Calculated properties

According to r2SCAN, orthorhombic YFeRu in Imma, No. 74 has a closest Fe–Fe contact distance of 2.61 angstrom, a shortest Fe–Ru distance of 2.63 angstrom and a shortest Y–Fe distance of 3.07 angstrom. At the r2SCAN+rVV10 level, monoclinic NaLiTlCl$_{3}$ in P2$_{1}$/m, No. 11 shows a mean net atomic charge of Na from Bader analysis of 0.88 e, a mean net atomic charge of Li from Bader analysis of 0.89 e, a mean net atomic charge of Tl from Bader analysis of 0.75 e and a mean net atomic charge of Cl from Bader analysis of -0.84 e. According to PBEsol, tetragonal barium lithium orthosilicate in I-42m, No. 121 (remark: without LO-TO splitting) has a highest-frequency Γ mode without LO–TO splitting of 847 1/cm. At the r2SCAN level, KNaGeO3 in Pna21 (at 300 K) shows a median mean free path of heat-carrying phonons of 10 nm, a κ-weighted median phonon speed of 2.5 km/s and a median τ of heat-carrying phonons of 3.6 ps. At the r2SCAN+rVV10 level, RbK2LaCl6 (rubidium potassium lanthanum chloride) in R3, #146 shows a basal-plane hole effective mass of 35 m_e. According to r2SCAN, hexagonal ZrCoGe in P-62m, No. 189 has a V$_{zz}$(Zr) of -0.88 ×10²¹ V/m², an asymmetry parameter of the electric field gradient at Zr of 0.96, a magnitude of the Zr quadrupole coupling constant of 3.76 MHz, a highest nuclear quadrupole resonance frequency of zirconium of 1.00 MHz, a V$_{zz}$(Co) of 1.53 ×10²¹ V/m² and an asymmetry parameter of the electric field gradient at Co of 0.25. At the r2SCAN+rVV10 level, a freestanding sheet of monoclinic Hf$_{5}$S$_{6}$Se$_{4}$ in C2/m, No. 12 (2-layer) shows a cleavage energy E$_{cl}$ of 0.33 J/m^2. According to r2SCAN+U, SrCa3V4O12 in Pm has a C44 of 93.0 GPa, a C55 of 116 GPa, a C66 of 110 GPa, a C15 of 0.4 GPa, a C25 of -0.2 GPa and a C35 of 1.2 GPa. At the r2SCAN level, tetragonal SrRu$_{2}$B$_{2}$ in I4/mmm, No. 139 shows an ε$_{2}$^inter(3 eV) of 8.9 and an ε$_{2}$^inter(5 eV) of 8.1. At the r2SCAN + spin-orbit coupling level, conduction electrons in triclinic mercuric tellurite in P-1, No. 2 shows an absolute Seebeck coefficient S(T = 300 K) at doping level N = 1e+18 cm⁻³ of -563 μV K⁻¹, an absolute Seebeck coefficient S(T = 300 K) at doping level N = 1e+19 cm⁻³ of -367 μV K⁻¹, an absolute Seebeck coefficient S(T = 300 K) at doping level N = 1e+20 cm⁻³ of -185 μV K⁻¹ and an absolute Seebeck coefficient S(T = 300 K) at doping level N = 1e+21 cm⁻³ of -56 μV K⁻¹. According to r2SCAN, a (1 1 0)-oriented surface of cubic CuGaAl in F-43m, No. 216 has a vacuum work function of 4.63 eV. At the BLYP level, tetragonal Zn$_{3}$P$_{2}$S$_{8}$ in P-4n2, No. 118 shows a computed E$_{gap}$ of 2.04 eV. As measured, Zn3P2S8 (P-4n2) has a band gap of 3.12 eV (optical).